2H-cadmium iodide | HSE06 | theoretical direct gap Eg^dir 3.63 eV; vs lab value: CdI2 (P63mc): smallest direct gap = 3.8 eV (at an unstated temperature, by optical reflectivity, on a single crystal)
ordered Ga0.25Sc0.25In0.5N (space group I-4m2) | PBEsol | density of states within about 0.2 eV of the Fermi energy 0.013 states/eV per atom
(11-20) ordered In0.5Ga0.5Sb surface (space group P3m1), 4.5 Å film | PET-MAD-S 1.6 (machine-learned potential) | E_surf 0.39 J/m²
Pd3Cu3Sn2 (space group P-6m2) | MACE-MPA-0 (machine-learned potential) | average volume per atom 15.6 Å³/atom
HfO(ClO2)2 (space group C2/m) | HSE06, on the structure from r2SCAN | high-frequency dielectric constant (HSE06) 2.35
2H-tantalum ditelluride | r2SCAN+rVV10 | density 8.75 g/cm³ | decomposition energy ΔEd (compound minus competing phases) 24 meV atom⁻¹ | N(EF) 0.15 per eV per atom; vs lab value: TaTe2 (monoclinic, C2/m): density = 9.4 g/cm³ (298 K)
calcium silicon nitride (space group I-42d) | r2SCAN+rVV10 | modulus of rigidity 85 GPa | Young's modulus E 216 GPa
K6AsI3 (space group P-3m1) | PBE | density 2.28 g/cm³ | decomposition energy ΔEd (compound minus competing phases) 55 meV atom⁻¹ | cohesive energy 2.19 eV atom⁻¹
Na4Au3 (space group I-43d) | r2SCAN+rVV10 | average volume per atom 23.1 Å³/atom
AlTiC2 (space group R-3m) | PBEsol | Debye temperature from elastic wave velocities 758.9 K
Sn2TcO6 (space group P42/mnm) | r2SCAN | density 6.74 g/cm³ | decomposition energy ΔEd (compound minus competing phases) 24 meV atom⁻¹ | cohesive energy 5.09 eV atom⁻¹
TiRhCuAl (space group P4mm) | r2SCAN | ρλ perpendicular to the c-axis 10.37 10⁻¹⁶ Ω m² | ρ0λ along c 13.14 10⁻¹⁶ Ω m²
B2 cobalt aluminide | PBE | average volume per atom 11.7 Å³/atom
K2MoO4 (space group C2/m) | r2SCAN+rVV10 | formation enthalpy -2.30 eV atom⁻¹; vs lab value: formation enthalpy = -1498.7 kJ/mol, or -2.219 eV/atom (298 K)
ordered AlTe0.5Se0.5, ultrathin sheet, two layers, parallel, Se over Al | PBE+D3(BJ) | adhesion energy between the two layers 0.278 J/m²
germanium phosphide (space group C2/m), ultrathin sheet, 2 layers | PBE+D3(BJ) (remark: doubtful: the k-mesh, or the interpolation on it, may be too coarse) | me* 0.31 m_e
lanthanum nickel carbide (space group Amm2) | PBEsol | 300 K nanowire resistivity for a square cross section 8 nm on a side 74.9 uOhm cm
potassium pentafluorotellurate (space group Cm) | HSE06 | theoretical band gap 6.77 eV
thallium indium disulfide-II | HSE06 | theoretical direct gap Eg^dir 1.90 eV; vs lab value: TlInS2 (monoclinic layered, C2/c): smallest direct gap = 2.28 eV (300 K, optical measurements)
HfNi2ZnSb2 (space group I-42d) | r2SCAN | density 9.27 g/cm³ | cohesive energy 4.19 eV atom⁻¹ | N(EF) 0.035 per eV per atom
antiperovskite Lu3InN (space group Pm-3m) | PBEsol | phonon-limited TCR at room temperature 0.38 % per K
CoIr2Al3 (space group P-3m1) | LDA | excess enthalpy over a mechanical mixture of Pm-3m CoAl and Pm-3m IrAl 7.795 meV atom⁻¹
vanadium pentoxide (space group Ima2) | r2SCAN+rVV10 | average volume per atom 13.4 Å³/atom; vs lab value: V2O5 (Pmmn): volume = 12.80 Å³/atom (292 K, diffraction)
ordered W0.75Mo0.25 (space group P4_2/mmc) | RPBE | theoretical band gap 0.00 eV